1. MgHgTeSe in R3m, rhombohedral: r²SCAN's bands fitted to HSE06's (with spin-orbit coupling) band gap of the bands used, in HSE06 with spin-orbit coupling 0.75 eV
2. CsBiIn2Cl6 in R3, rhombohedral: r²SCAN+rVV10 hole mass (in the ab plane) 3.4 m_e, hole mass (along c) 18 m_e
3. calcite-type vanadium borate, temperature: 300, grain: 50: Boltzmann equation in r²SCAN+U (remark: without scattering by spins) mean lattice thermal conductivity at 300 K by the Boltzmann equation in r2SCAN+U 32.15 W/(m K), lattice thermal conductivity in its worst direction at 300 K by the Boltzmann equation in r2SCAN+U 31.21 W/(m K), ratio of the best direction's lattice thermal conductivity to the worst's at 300 K by the Boltzmann equation in r2SCAN+U 1.05, mean lattice thermal conductivity in r2SCAN+U at 300 K in grains of 50 nm 16.5 W/(m K)
4. Cd2GeSe4 in I-4, tetragonal: r²SCAN+rVV10 distance to the next valence band 0.00 eV
5. Ta5GaSn2 in I4/mcm, tetragonal, (112) surface plane: r2SCAN surface energy 2.0 J/m2
6. ScGeF7 in P21/m, monoclinic, CB electrons: r²SCAN + SOC Seebeck coefficient at 900 K (doping 1e+18 per cm³) -741 μV/K, Seebeck coefficient at 900 K (doping 1e+19 per cm³) -542 μV/K, Seebeck coefficient at 900 K (doping 1e+20 per cm³) -345 μV/K, Seebeck coefficient at 900 K (doping 1e+21 per cm³) -154 μV/K
7. PtTeICl in P21/m, monoclinic: r²SCAN+rVV10 electron mass within layers 0.36 m_e, electron density of states mass 0.89 m_e, effective density of conduction states at 300 K 2.1e+19 per cm³, distance to the next conduction band 0.00 eV, hole mass 0.55 m_e, hole mass within layers 0.55 m_e
8. Ba3SnO5 in I4/mcm, tetragonal, CB electrons: HSE06 + SOC highest power factor over relaxation time (300 K) 2.7 ×10¹⁰ W/(m K² s), highest power factor over relaxation time (600 K) 7.4 ×10¹⁰ W/(m K² s), highest power factor over relaxation time (900 K) 13 ×10¹⁰ W/(m K² s)
9. YScBrCl2 in C2/m: r²SCAN+rVV10 electrons per atom (filled shells, Y 4d) 1.8, band centre from the valence band top (filled shells, Y 4d) -2.72 eV, electrons per atom (filled shells, Sc 3d) 1.7, band centre from the valence band top (filled shells, Sc 3d) -1.66 eV, electrons per atom (filled shells, Br 4p) 5.4, band centre from the valence band top (filled shells, Br 4p) -4.91 eV
10. Cu2NiSiO4 in P2/m, monoclinic, +1.6% axial strain along [001] at fixed cross-section: MACE-MPA-0 (machine-learned potential) lowest optical phonon at the zone centre (negative if imaginary) 96.13 cm⁻¹
11. Ti2Pd3 in Cmcm: r2SCAN unscreened plasma energy of free electrons 3.06 eV, least unscreened plasma energy over polarisations 2.70 eV, sunlight absorbed by an opaque piece 47 %, daylight through a 10 nm film 23 %, mean interband ε2 from 800 to 2500 nm 33
12. Ir3ZnB2 in Pmma, orthorhombic: r2SCAN interband ε2 (0.5 eV) 53, interband ε2 (0.75 eV) 30, interband ε2 (1 eV) 21, interband ε2 (1.25 eV) 15, interband ε2 (1.5 eV) 13, interband ε2 (2 eV) 12
13. sperrylite (platinum diarsenide): LDA formation energy -0.6 eV/atom [experiment: formation enthalpy -176 kJ/mol (at 298 K, from decomposition pressures by torsion effusion)]
14. AuTaTe5 in Cmcm: r²SCAN+rVV10 mean Bader charge (Au) -0.32 e, mean Bader charge (Ta) 1.42 e, mean Bader charge (Te) -0.22 e
15. Pd8AlP2 in C2/m, monoclinic: r2SCAN states at the Fermi level per eV per atom of its element (Pd 4d) 0.22, states at the Fermi level per eV per atom of its element (Al 3p) 0.33, states at the Fermi level per eV per atom of its element (P 3p) 0.37
16. ScCr2VO6 in R3, rhombohedral: r²SCAN+U effective density of valence states at 300 K 1.2e+21 per cm³, distance to the next valence band of its spin 0.00 eV, distance to the valence top of the other spin 1.01 eV